First-principles data

barium iron scandium oxide (Ba2FeScO6) (Fm-3m, No. 225) was studied in r2SCAN+U, where its dE_g/dP equals 40.3 meV/GPa, its calculated band-gap deformation potential dE_g/d ln V equals -6.05 eV, its calculated V(∂Eg^dir/∂V) equals -5.49 eV, its logarithmic volume derivative of the magnetic moment equals 0.89 and its bulk modulus under hydrostatic loading equals 150 GPa.
rubidium nickel rhodium chloride (RbNiRhCl6) (P312, No. 149) was studied in HSE, where its calculated smallest direct gap equals 3.63 eV.
fcc Ag (111) on cubic CuCl (110) was studied in r2SCAN+rVV10 with HSE06 band edges (remark: this method failed a lab check: a barrier's change between two metals on one substrate), where its electron Schottky barrier equals 1.48 eV and its hole Schottky barrier equals 0.881 eV.
Within GW (G0W0@r2SCAN), Sb2S3 (P21/m, No. 11) is found to have a calculated band gap of 1.45 eV. Experiment gives Sb2S3 (antimonite, Pnma) a band gap of 1.7 eV.
Within r²SCAN, KAg2RhF6 (R-3) is found to have a Vzz at the K nucleus of 1.64 ×10²¹ V/m², an electric field gradient asymmetry η at the potassium nucleus of 0.00, a K NQCC (absolute value) of 2.39 MHz, a highest nuclear quadrupole resonance frequency of potassium of 1.19 MHz, a Vzz at the Ag nucleus of 6.48 ×10²¹ V/m² and an electric field gradient asymmetry η at the silver nucleus of 0.00.
Within an estimate of Ce³⁺'s light (PBEsol ΔSCF and a learned potential's force constants), Gd(C2H3O2)2(HCO2)·2H2O (P21/m, No. 11) is found to have a predicted Stokes shift ΔS of the Ce³⁺ activator of 0.42 eV and an estimated spectral width of each of the two luminescence bands of trivalent cerium at 300 K of 288 meV.
A freestanding sheet of Sb2SeTe2 (P-1, No. 2) (2L) was studied in HSE06+D3, where its energy of cleavage equals 0.25 J m⁻².
the La-Al compound La7Al (Fm-3m, No. 225) was studied in LAK (remark: doubtful: it includes the strain energy of another functional's geometry), where its formation enthalpy equals 0.02 eV/atom.
Within r²SCAN, strontium palladium silicide (Sr2PdSi) (Amm2, No. 38) is found to have a shortest Pd–Si bond length of 2.42 angstrom, a shortest Sr–Si bond length of 3.13 angstrom and a shortest Sr–Pd bond length of 3.14 angstrom.
Within r²SCAN, amorphous Co52Fe33B15 (remark: a learned potential made the glass) is found to have a harmonic specific heat at 500 K of 0.468 J g⁻¹ K⁻¹ and a harmonic specific heat at 600 K of 0.476 J g⁻¹ K⁻¹.
Within r²SCAN, Ba2Pt6BAs (R-3m, No. 166) is found to have an As 4s PDOS per atom integrated over occupied states of 1.6, an occupied As 4s band center relative to the Fermi level of -12.49 eV, an As 4p PDOS per atom integrated over occupied states of 3.7 and an occupied As 4p band center relative to the Fermi level of -4.76 eV.
Rb3CaGe2Cl9 (P-3m1) was studied in r2SCAN+rVV10, where its E(VB) − E(VB−1) equals 2.04 eV.
Cd(BF4)Br (C2/m) was studied in r2SCAN+rVV10, where its me* equals 0.58 m_0.
NiTiAl2 (P3m1) was studied in SevenNet-l3i5 (machine-learned potential), where its min. optical phonon freq. at Γ (imag. as negative) equals 99.49 cm^-1.
Ni substituting for Co in Rh2CoSb (I4/mmm) (1 in 8) was studied in r²SCAN, where its N(E) within ~0.4 eV of EF equals 0.378 states/eV per atom, its electron spin polarization in an energy window around EF equals -12.30 %, its total magnetic moment per cell equals 17.36 Bohr magnetons and its highest spin moment of any atom equals 1.999 Bohr magnetons.
amorphous Al75Si16Y9 oxynitride with 39% N was studied in r2SCAN with HSE06's shift (remark: a learned potential made the glass), where its calculated band gap energy by the Tauc method equals 4.540 eV and its real part of the refractive index at 633 nm equals 1.868.